DFT results

r2SCAN+rVV10 gives K2AgAs (Cmcm) (at 300 K) a lattice thermal conductivity κ<sub>L</sub> in the a direction of 1.4 W m-1 K-1, a κ<sub>lat</sub> (b axis) of 1.3 W m-1 K-1 and a lattice part of the thermal conductivity along c of 1.8 W m-1 K-1.

PET-OMat-S (machine-learned potential) gives Ru<sub>5</sub>NiAl<sub>6</sub> (Cmmm, #65) (remark: without LO-TO splitting) an ω<sub>max</sub>(Γ) of 349 1/cm.

r2SCAN meta-GGA predicts that CaGa<sub>2</sub>S<sub>4</sub> (P2<sub>1</sub>/c, #14) has a nearest-neighbour Ga–S distance of 2.23 angstrom and a nearest-neighbour Ca–S distance of 2.84 angstrom.

HSE06 hybrid DFT predicts that the complex formed by Ga substituting for Al and Zr substituting for Al (Ga<sub>Al</sub>–Zr<sub>Al</sub>) in AlN has a pairing energy (positive = bound) for (Ga<sub>Al</sub>-Zr<sub>Al</sub>)<sup>+1</sup> formed from Ga<sub>Al</sub><sup>0</sup> + Zr<sub>Al</sub><sup>+1</sup> of 0.02 eV, a pairing energy (positive = bound) for (Ga<sub>Al</sub>-Zr<sub>Al</sub>)<sup>0</sup> formed from Ga<sub>Al</sub><sup>0</sup> + Zr<sub>Al</sub><sup>0</sup> of -0.01 eV and a pairing energy (positive = bound) for (Ga<sub>Al</sub>-Zr<sub>Al</sub>)<sup>-1</sup> formed from Ga<sub>Al</sub><sup>0</sup> + Zr<sub>Al</sub><sup>-1</sup> of -0.04 eV.

CHGNet 0.3.0 (machine-learned potential) predicts that VPbO2 (R-3m) (+3% uniaxial strain along [1-100], other dimensions held) has a minimum optical phonon frequency ω<sub>min</sub> at the Γ point (imaginary modes negative) of -46.80 1/cm.

PET-MAD-S 1.6 (machine-learned potential) gives Pd<sub>5</sub>In (R32, #155) an incompressibility of 151 GPa.

r2SCAN with HSE06 band edges predicts that Li on Sr's site in Sr2ZnO3 (Pnma) (site 4c at 0.22 0.25 0.95, in the growth that favours it most) (remark: further charges may be stable) has a formation energy (charge +1, Fermi level at VBM) of 2.27 eV, a formation energy (charge 0, Fermi level at VBM) of 1.61 eV and a formation energy (charge -1, Fermi level at VBM) of 2.55 eV.

r2SCAN meta-GGA gives Sc<sub>8</sub>Co<sub>2</sub>In (Imm2, #44) a maximum sphere-projected spin moment of 1.17 μB and a stabilization energy of the best altermagnetic state over the best competing magnetic state of -9.3 meV per magnetic atom.

r2SCAN meta-GGA predicts that Ca<sub>11</sub>(CN<sub>2</sub>)<sub>2</sub>N<sub>6</sub> (P4<sub>2</sub>/mnm, #136) has a ∂E<sub>g</sub>/∂p of 11.0 meV/GPa, a calculated change in band gap per unit volumetric strain of -0.83 eV, a calculated volume deformation potential of the minimum direct band gap of -0.83 eV and a hydrostatic bulk modulus of 75.5 GPa.

G0W0 and the Wannier-Mott model, for the lowest exciton, which may be dark or indirect gives LiBa<sub>4</sub>Ga<sub>5</sub>Se<sub>12</sub> (P-42<sub>1</sub>c, #114) (geometry: r2SCAN-rVV10) (remark: with the binding by the Wannier–Mott model) a calculated optical bandgap (E<sub>g</sub>^opt) of 3.37 eV.

HSE06 hybrid DFT gives CsCrH<sub>2</sub>F<sub>6</sub> (C2/c, #15) a maximum absolute local magnetic moment on Cr (atomic-sphere integration) of 2.40 μB.

PBEsol+U gives Ba<sub>2</sub>HfOS<sub>3</sub> (Immm, #71) a minimum optical phonon frequency ω<sub>min</sub> at the Γ point (imaginary modes negative) of -45.67 1/cm, a mean electronic dielectric constant ε<sub>∞</sub> of 6.196 and a static refractive index n(0) averaged over directions of 2.489.

r2SCAN+U+rVV10 gives Cs<sub>3</sub>Cr<sub>2</sub>I<sub>9</sub> (P6<sub>3</sub>/mmc, #194) an elastic shear modulus of 7.1 GPa, a Young's modulus E of 18.1 GPa, a Poisson's ratio (μ) of 0.28, a ρ of 4.86 g cm⁻³, a hydrostatic bulk modulus of 13.6 GPa and a universal anisotropy factor A<sub>U</sub> of 0.73.

r2SCAN meta-GGA predicts that Mo15Se19 (R-3c) has a volume per atom of 23 Å³ per atom. Experimentally, it has a volume of 22.53 Å³/atom (diffraction).

DFT (PBEsol) predicts that ZnVF<sub>6</sub> (P312, #149) (remark: without LO-TO splitting) has an ω<sub>max</sub>(Γ) of 618 1/cm.

r2SCAN meta-GGA predicts that BaNiZn (P-6m2) has a unit cell dimension a of 4.272 angstrom, a unit-cell parameter c of 4.677 angstrom, a ρ of 5.872 g cm⁻³ and a mean distance to the closest neighbouring atom of 2.777 angstrom.

r2SCAN meta-GGA gives MnRh<sub>6</sub>Ir (P4/mmm, #123) a volume per atom of 14 Å³ per atom.

TPSS predicts that Heusler MnPd<sub>2</sub>In (at 2.5 gigapascals) has a DOS within ~0.2 eV of E<sub>F</sub> of 0.464 states/eV per atom, an average band velocity magnitude at E<sub>F</sub> of 7.209 10⁵ m/s, a near-E<sub>F</sub> spin polarization of -21.88 % and a maximum site-projected spin moment of 3.894 μB. In the lab, MnPd2In (cubic, Fm-3m) at ambient pressure shows an ordered moment of 4.3 μB (for Mn, 4.2 K).

rVV10 gives Te substituting for Se (site 2 of 3) in HfSe3 (P21/m) (1 in 24) (remark: doubtful: the average over energy may be far from the value at the Fermi level itself, and can even change the other way) a DOS within ~0.4 eV of E<sub>F</sub> of 0.149 states/eV per atom.

r2SCAN+rVV10 gives CoTaSe<sub>4</sub> (Pmn2<sub>1</sub>, #31) a ρ of 7.36 g cm⁻³.

AM05 predicts that Nb<sub>3</sub>Ru (Fm-3m, #225) (at 15 gigapascals) has a minimum optical phonon frequency ω<sub>min</sub> at the Γ point (imaginary modes negative) of 221.0 1/cm.

HSE12s predicts that CoPdPt<sub>2</sub>N (P4/mmm, #123) (remark: doubtful: it relaxed to a cell whose proportions differ from the given one's by over 8%) has a minimum optical phonon frequency ω<sub>min</sub> at the Γ point (imaginary modes negative) of -85.77 1/cm.

r2SCAN meta-GGA gives SrCu<sub>4</sub>Ga<sub>2</sub> (I4/mcm, #140) a 3d orbital population per Cu atom (occupied states) of 9.7, a centre of gravity of the occupied Cu 3d states with respect to the Fermi energy of -3.24 eV, a 4s orbital population per Ga atom (occupied states) of 1.4, a centre of gravity of the occupied Ga 4s states with respect to the Fermi energy of -6.60 eV, a 4p orbital population per Ga atom (occupied states) of 2.9 and a centre of gravity of the occupied Ga 4p states with respect to the Fermi energy of -2.83 eV.

r2SCAN+U predicts that schneiderhöhnite (Fe<sub>4</sub>As<sub>5</sub>O<sub>13</sub>) has an elastic stiffness C44 of 34.5 GPa, an elastic stiffness C55 of 27.7 GPa, an elastic stiffness C66 of 33.6 GPa, an elastic stiffness C14 of -7.9 GPa, an elastic stiffness C15 of -5.0 GPa and an elastic stiffness C16 of 10.1 GPa.